Au6In3Al [P2_1/m, no. 11] by r2SCAN => plasma frequency 5.44 eV, rms Fermi velocity 8.28 ×10⁵ m/s, resistivity times mean free path 14.6 ×10⁻¹⁶ Ω m², lowest plasma frequency 4.65 eV, highest plasma frequency 5.97 eV, resistivity times mean free path along best axis 12.7 ×10⁻¹⁶ Ω m²
Cu3NS4 [I-42m, no. 121], constrained to the Cu3BS4 lattice by r2SCAN => mean distance to the nearest neighbour 2.054 Å, mean distance from the N site to its 4 nearest neighbours 1.932 Å
BaPdRhO6 [P312, no. 149], at a temperature of 300 K by r2SCAN => lattice thermal conductivity 5.5 W/(m K), isotopically pure lattice thermal conductivity 5.5 W/(m K), lattice thermal conductivity in 100 nm grains 4.5 W/(m K), lattice thermal diffusivity 2.6 mm²/s, isochoric heat capacity 2.12 MJ/(m³ K), heat capacity weighted anharmonic linewidth percent of frequency 1.2
L12 ScIn3, (110) surface plane, outermost layer half a plane of In, subsurface ScIn by r2SCAN => work function 3.99 eV
Tm2PdPtAs2 [P-4m2, no. 115] by PBEsol => formation energy -0.91 eV per atom
Sn6Ge2Te3Se5 [I4/mmm, no. 139] by SG4 => formation energy -0.32 eV per atom
NpB2 [P6/mmm], neutral B vacancy, 24-atom cell by HISS => density of states within about 0.4 eV of the Fermi level 0.250 states/eV per atom, net spin moment of the cell 0.001 μB, largest spin moment on one atom 2.796 μB
Y6FeBr10 [P-1, no. 2] by r2SCAN+rVV10 => hole mass (at 20° from b) 3.8 m_e, hole mass (at 24° from [1−1−1]) 5.6 m_e, hole mass (at 19° from the normal to the bc plane) 16 m_e
BiSb3S6 [Cm, no. 8] by PET-OMAD-S+D3(BJ) (machine-learned potential) => shear modulus (Hill average) 16.35 GPa, Young's modulus (Hill average) 43.73 GPa, Poisson's ratio (Hill average) 0.338
InB3SbAs3 [Pm, no. 6] by LAK (remark: doubtful: the gap is so narrow that the bands may be crossed or inverted) => theoretical smallest direct gap 0.476 eV
Sc5SbS4 [Immm], (010) surface, ending in Sc5SbS4 over Sc5SbS4 by r2SCAN => work function 2.91 eV
Fr2PoBr4Cl2 [I4/mmm, no. 139] by r2SCAN+rVV10 => field gradient Vzz (Fr) -1.63 ×10²¹ V/m², field gradient's asymmetry (Fr) 0.00, field gradient Vzz (Po) 19.7 ×10²¹ V/m², field gradient's asymmetry (Po) 0.00, field gradient Vzz (Br) 32.5 ×10²¹ V/m², field gradient's asymmetry (Br) 0.03
T′-Nd2CuO4 [I4/mmm, no. 139] by r2SCAN+U => largest spin moment within a sphere without 4f moments 0.56 μB
Ti6NiC4 [Cmcm] by r2SCAN => wavelength (dip in reflectance) 610 nm, reflectance (dip in reflectance) 44 %
half-Heusler MgAuSn by r2SCAN => net magnetic moment 0.00 μB per atom
Ru6Cu3Sb8 [P-3m1], 121Sb Mössbauer spectrum by r2SCAN => mean isomer shift against InSb 0.71 mm/s
MgMn3Br8 [R-3m, no. 166] by r2SCAN+U+rVV10 => electrons per atom (filled shells, Mn 3d) 5.2, band centre from the valence band top (filled shells, Mn 3d) -3.23 eV, electrons per atom (filled shells, Br 4p) 5.6, band centre from the valence band top (filled shells, Br 4p) -2.21 eV
C6H6S6 [P2_1/c, no. 14] by PET-OMat-S+D3(BJ) (machine-learned potential) => volume 12.9 Å³ per atom [expt.: volume = 14.51 Å³/atom (293 K, diffraction)]
GaBNP, In at the Ga position (In_{Ga}) in a sheet, 1 of 8 replaced by optPBE-vdW => ionization potential 5.52 eV
Sc3Pt2Al [Immm, no. 71] by PBEsol => volume 18.5 Å³ per atom
La2W2O9 [P-1, no. 2], at a temperature of 300 K by r2SCAN => median free path (heat carriers) 9.4 nm, median speed (heat carriers) 2.2 km/s, median lifetime (heat carriers) 4.0 ps
CuAuSb2 [Amm2, no. 38] by r2SCAN => resistivity times mean free path along worst axis 44.1 ×10⁻¹⁶ Ω m²
CsSm2Ag3Te5 [Cmcm, no. 63] by r2SCAN+rVV10 => electrons per atom (filled shells, Cs 5p) 6.0, band centre from the valence band top (filled shells, Cs 5p) -8.70 eV, electrons per atom (filled shells, Ag 4d) 9.9, band centre from the valence band top (filled shells, Ag 4d) -4.33 eV, electrons per atom (filled shells, Sm 5d) 2.0, electrons per atom (filled shells, Te 5s) 1.8
ZrSnS3 [Pnma] by LDA => formation energy -1.17 eV per atom